First-principles data

r²SCAN gives CuGaSiSe4 [I-4] a density of 4.86 g/cm³, an energy relative to competing phases of 8 meV/atom and a cohesive energy per atom of 3.62 eV/atom. Measurements on CuGaSiSe4 (tetragonal) find a density of 4.71 g/cm³ (calculated from X-ray cell).
r2SCAN+rVV10 with HSE06 band edges predicts that Li2S(111) [Fm-3m] with a LaRh(001) [Cmcm] overlayer, coincidence cell 2 (remark: this method failed a lab check: a barrier's change between two metals on one substrate) has an n-type barrier height of 1.12 eV and a p-type barrier height of 3.21 eV.
r²SCAN gives La2CuAg3 [No. 69] a plasma frequency ω_p of 4.40 eV, an rms Fermi velocity ⟨v_F²⟩^(1/2) of 5.22 ×10⁵ m/s, an interconnect figure of merit ρλ of 14.2 ×10⁻¹⁶ Ω m², a smallest principal plasma frequency of 3.57 eV, a maximum Drude plasma frequency of 4.83 eV and a resistivity × MFP along the best axis of 12.0 ×10⁻¹⁶ Ω m².
GGA-PBEsol predicts that NiS2 [No. 58] (in the NiSe2 lattice) (remark: without LO-TO splitting) has a highest phonon wavenumber at q = 0 (without LO–TO splitting) of 339 1/cm. In the lab, unstrained NiS2 (Pa-3) shows a highest zone-centre phonon of 490 cm⁻¹ (Raman).